C49 ZrSi2: calculated and measured properties

Resistivity at 300 K: experiment: 35 μΩ cm | calculated: phonons alone in r²SCAN, at 300 K 17.06 μΩ cm; r2SCAN meta-GGA 16.9 μΩ cm; DFT (PBEsol) 15.72 μΩ cm
Formation energy: experiment: -159.41 kJ/mol, or -0.55073 eV/atom (formation enthalpy, 298 K); -159 kJ/mol, or -0.551 eV/atom (formation enthalpy, 298 K) | calculated: SCAN -0.64 eV/atom; DFT (PBE) -0.665 eV/atom; PET-OMat-S (machine-learned potential) -0.646 eV/atom; BEEF-vdW -0.634 eV/atom; DFT (PBEsol) -0.761 eV/atom; r2SCAN meta-GGA -0.658 eV/atom; HSE06 hybrid DFT -0.707 eV/atom; vdW-DF2 -0.34 eV/atom; optB88-vdW -0.592 eV/atom; DFT-LDA -0.755 eV/atom; BLYP -0.421 eV/atom; PBE+D3 -0.768 eV/atom; PBE0 -0.705 eV/atom; BEEF-vdW, with its ensemble's spread -0.634 eV/atom
Band gap: experiment: 0 eV (metallic, no gap) | calculated: vdW-DF-cx 0.00 eV; TASK 0.00 eV; DFT (PBEsol) 0.00 eV; rVV10 0.00 eV; rev-vdW-DF2 0.00 eV; optB86b-vdW 0.00 eV; r2SCAN meta-GGA 0.00 eV; DFT-LDA 0.00 eV; DFT (PBE) 0.00 eV; MVS 0.00 eV; SCAN+rVV10 0.00 eV; HISS 0.00 eV; HSE06 hybrid DFT 0.00 eV; vdW-DF2 0.00 eV
Young's modulus: experiment: 268 GPa (293 K); 259.97 GPa; 234.8 GPa (orthorhombic) | calculated: PET-MAD-S 1.6 (machine-learned potential) 220.7 GPa; DFT-LDA 255 GPa; revTPSS 250 GPa; revPBE 221 GPa; MS2 239 GPa; DFT (PBE) 228 GPa; SCAN 240 GPa; OFR2 236 GPa; r2SCAN meta-GGA 240 GPa; r²SCAN+rVV10 245 GPa; BEEF-vdW 234 GPa; DFT (PBEsol) 246.4 GPa; vdW-DF2 182 GPa; HSE06 hybrid DFT 257.1 GPa
Thermal expansion at 300 K: experiment: 8.6 10⁻⁶/K (293 to 1343 K); 8.3 10⁻⁶/K | calculated: DFT (PBEsol) 8.085 10⁻⁶/K; PET-OMAD-S (machine-learned potential) 8.908 10⁻⁶/K; r2SCAN meta-GGA 8.5 10⁻⁶/K
Volume: experiment: 16.79 Å³/atom (diffraction); 16.71 Å³/atom (diffraction) | calculated: DFT (PBEsol) 16.31 Å³/atom; DFT-LDA 16.02 Å³/atom; vdW-DF-cx 16.52 Å³/atom; DFT (PBE) 16.8 Å³/atom; r2SCAN meta-GGA 16.75 Å³/atom; TPSS 16.53 Å³/atom; PET-MAD-S 1.6 (machine-learned potential) 16.74 Å³/atom; mBEEF 16.49 Å³/atom; rev-vdW-DF2 16.72 Å³/atom; HSE06 hybrid DFT 16.55 Å³/atom; PET-OMat-S (machine-learned potential) 16.84 Å³/atom; PBE0 16.52 Å³/atom; optB88-vdW 17.03 Å³/atom; OFR2 16.56 Å³/atom
Lattice thermal conductivity at 300 K: experiment: 15.6 W/(m K) (thermal conductivity, 293 K); 0.15 W/(cm K), or 15 W/(m K) (thermal conductivity, orthorhombic) | calculated: r2SCAN meta-GGA 23 W/(m K)
Density: experiment: 4880 kg/m³, or 4.88 g/cm³ (orthorhombic) | calculated: r2SCAN meta-GGA 4.87 g/cm³; DFT (PBEsol) 5 g/cm³; r²SCAN+rVV10 4.9 g/cm³; DFT (PBE) 4.856 g/cm³
Poisson's ratio: experiment: 0.22 | calculated: DFT (PBEsol) 0.197; r²SCAN+rVV10 0.193; HSE06 hybrid DFT 0.186; LAK 0.192; vdW-DF-cx 0.198; BEEF-vdW 0.194; PBE+D3 0.193; r2SCAN meta-GGA 0.193; revTPSS 0.191; optB88-vdW 0.202; vdW-DF3-opt2 0.197; BLYP 0.208; DFT (PBE) 0.198; DFT-LDA 0.199
Heat capacity at 300 K: experiment: 64.4 J/(mol K) (heat capacity, 298 K); 67.8 J/(mol K) (heat capacity, 298 K) | calculated: r2SCAN meta-GGA 66.9 J/(K mol ZrSi2); DFT (PBEsol) 66.48 J/(K mol ZrSi2); PET-OMAD-S (machine-learned potential) 66.45 J/(K mol ZrSi2)